Simulation summary

PBEsol+SOC run on Co1 Rh2 Sb1 (space group I4/mmm) finished: net moment = 0.50 μB/atom; vs expt.: saturation moment per atom = 0.65 μB (tetragonal D0_22 Heusler, single crystal, 2 K, magnetometry)
BEEF-vdW run on Ba2 Hg1 O6 Ru1 (space group Fm3̄m) finished: net moment = 0.20 μB/atom
r2SCAN run on Ca2 Nb1 O6 Ti1 (space group P2₁/m) finished: net moment = 0.00 μB/atom
r2SCAN run on Au1 F6 Y1 (space group P4/ncc) finished: net moment = 0.00 μB/atom
vdW-DF-cx run on Ba2 La1 O6 Ru1 (space group P1̄), at 8 GPa (remark: not the ground state) finished: net moment = 0.30 μB/atom
r²SCAN+rVV10 run on Br6 Cu1 Tc1 (space group C2/m) finished: net moment = 0.00 μB/atom
r2SCAN run on W4CrFePtCu (space group P21/m) finished: net moment = 0.25 μB/atom
AM05+U run on Mn2 Sb2 Yb1 (space group P3̄m1) (remark: 4f moments left out) finished: net moment = 0.00 μB/atom
r2SCAN run on stannite Ag₂CoSnS₄, +1.6% (100) biaxial strain finished: net moment = 0.00 μB/atom
r²SCAN+U run on Cr3 O5 (space group C2/c) finished: net moment = 1.00 μB/atom
r2SCAN run on Ge2 Mn1 Y2 (space group C2/m) finished: net moment = 0.00 μB/atom
r²SCAN+rVV10 run on Fe1 Mg1 Sb6 (space group C2/m) finished: net moment = 0.00 μB/atom